Mobile electrons in triclinic C12H10Cl2HgN2O4 [P-1] was studied in HSE06+SOC (remark: The electrons are so heavy that they may hop rather than move in bands, which the calculation assumes), where its Seebeck coefficient (1e+18 cm⁻³ doping, 900 K) equals -761 uV/K, its Seebeck coefficient (1e+19 cm⁻³ doping, 900 K) equals -563 uV/K, its Seebeck coefficient (1e+20 cm⁻³ doping, 900 K) equals -365 uV/K and its Seebeck coefficient (1e+21 cm⁻³ doping, 900 K) equals -171 uV/K. Sc on Hf's site next to interstitial Li in monoclinic HfO2 [P21/c] was studied in HSE06, where its binding energy of the complex (positive if bound) for Sc_Hf^0 + Li_i^+ -> (Sc_Hf–Li_i)^+ equals 0.30 eV and its binding energy of the complex (positive if bound) for Sc_Hf^- + Li_i^+ -> (Sc_Hf–Li_i)^0 equals 0.54 eV. Within PBEsol, cubic V-Pt-Al compound V6PtAl [Pm-3] is found to have a Poisson's ratio from the Hill-averaged bulk and shear moduli of 0.298, a polycrystalline longitudinal sound velocity of 6.424 km/s, a polycrystalline transverse sound velocity of 3.448 km/s and an elastic-constant Debye temperature TD of 482.7 K. Within r2SCAN+U, tetragonal BiFeO4 (bismuth iron oxide) [I4_1md] (T = 600 K) is found to have a phonon frequency at 50% of cumulative κ_lat (grain size 100 nm) of 74 cm-1 and a phonon frequency at 90% of cumulative κ_lat (grain size 100 nm) of 223 cm-1. orthorhombic gallium niobate (GaNbO4) [Pnc2] (T = 300 K) was studied in r²SCAN, where its cubic anharmonicity of the forces at classical thermal amplitudes as a percentage of the harmonic term equals 13, its percent 4-phonon contribution to τ⁻¹ of heat-carrying phonons equals 6 and its off-diagonal contribution to lattice thermal conductivity in percent equals 12. Within r²SCAN, cubic Mg-Hf-Pd-Au compound MgHfPdAu [F-43m] is found to have a ΔHf of -0.65 eV per atom. Within r2SCAN with HSE06 band edges, a manganese-on-scandium substitution (MnSc) in cubic YSc3O6 (yttrium scandium oxide) [Ia-3] (remark: further charges may be stable) is found to have a N_unpaired (q = +2) of 2, a N_unpaired (q = +1) of 3, a N_unpaired (q = 0) of 4 and a N_unpaired (q = -1) of 5. orthorhombic Sr-Ag-Zn compound Sr2Ag5Zn5 [Pmmm] was studied in r²SCAN, where its average atomic basin volume of strontium from Bader analysis equals 19.2 Å3, its average atomic basin volume of silver from Bader analysis equals 21.7 Å3 and its average atomic basin volume of zinc from Bader analysis equals 18.4 Å3. Cu3AmTe3 [R-3] was studied in r²SCAN, where its magnetization equals 0.42 T and its spin polarization ratio at the Fermi level equals 62 %. Within r2SCAN+rVV10, monoclinic C10H8N2O2 [Pc] is found to have an average atomic basin volume of carbon from Bader analysis of 9.6 Å3, an average atomic basin volume of hydrogen from Bader analysis of 5.1 Å3, an average atomic basin volume of oxygen from Bader analysis of 17.1 Å3 and an average atomic basin volume of nitrogen from Bader analysis of 13.0 Å3. Within HSE06+D3, NaSbS2 [C2/m] is found to have an atomic volume of 21.6 Å³/atom. Experimentally, NaSbS2 (P-1) has a volume of 23.95 Å³/atom (diffraction). Within r²SCAN, Y3Rh4Ge4 [Immm] is found to have a wavelength of the dip in R(λ) of 520 nm and a dip reflectance of 42 %.